Simulation summary

Crystal & Symmetry & Case & experimental value & Method & Lowest direct HSE06+G0W0 bandgap [eV] & G0W0 offset of the lowest direct gap above the band gap (HSE06 starting point) [eV] \\
\hline
zinc-blende InAs & F-43m & start: HSE06 & band gap = 0.42 eV (zinc blende) & G0W0 from HSE06 & 0.64 & 0.00 \\